Ga2Hf5N3 (R-3m)
functional: r2SCAN
DOS at EF with SOC: 0.30 per eV per atom

Ba3Ga2Sn7 (P2/m)
functional: r2SCAN
nearest-neighbour Ga–Sn distance: 2.71 Å
first-neighbor distance r(Sn–Sn): 2.89 Å
nearest-neighbour Ba–Sn distance: 3.54 Å

spinel zinc indate, interstitial zinc, optimal growth conditions for forming the defect
functional: r²SCAN with HSE06 band edges
remark: further charges may be stable
energy of formation for net charge +2 with the electron chemical potential at the VBM: -4.11 eV
energy of formation for net charge +1 with the electron chemical potential at the VBM: -1.27 eV
energy of formation for net charge 0 with the electron chemical potential at the VBM: 1.65 eV

C49H26 (P1)
functional: r²SCAN+rVV10
electron DOS effective mass: 6.3 m_0
effective density of states in the conduction band at 300 K: 3.9e+20 per cm³
CB1–CB2 separation: 0.09 eV
hole effective mass mh*: 7.3 m_0
mh* (DOS): 8.1 m_0
Nv at 300 K: 5.8e+20 per cm³

NiIr5Ga6 (P2/m)
functional: r2SCAN
unscreened Drude plasma energy: 5.14 eV
lowest unscreened intraband plasma energy over electric-field directions: 4.04 eV
position of the lowest plasmon resonance: 20.48 eV
Q_LSP (−ε′/ε″) at 633 nm: 0.01
total solar absorptance of an opaque surface: 42 %
daylight transmittance of a 10 nm film: 32 %

Rh3PdIn4 (R-3m), (0001) face, outermost layer Pd, subsurface In
functional: r2SCAN
vacuum work function: 4.53 eV

Li5AlSi2O8 (C2)
functional: r2SCAN
nearest-neighbour Si–O distance: 1.60 Å
nearest-neighbour Al–O distance: 1.75 Å
nearest-neighbour Li–O distance: 1.84 Å

beta-strontium disilicide (I41/amd)
functional: TM
formation energy: -0.46 eV atom⁻¹
observed: formation enthalpy -120.9 kJ/mol (298 K, Knudsen effusion mass spectrometry and weight loss)

SiGe (Fmmm)
functional: PET-OMAD-S (machine-learned potential)
cell volume per atom: 22.5 Å³ per atom

ScHf2Si2 (P4/mbm)
functional: r2SCAN
absolute value of eQV_zz/h at the hafnium nucleus: 777 MHz
highest ν_NQR(Hf): 165 MHz
main component Vzz of the EFG tensor at Si: 2.14 ×10²¹ V/m²
Si quadrupolar asymmetry parameter ηQ: 0.12

Cs3Sr2USe6 (C2/m)
functional: r²SCAN+rVV10
formation energy: -1.82 eV atom⁻¹

MgAg2Au2 (C2/m)
functional: r2SCAN
bulk modulus B: 110 GPa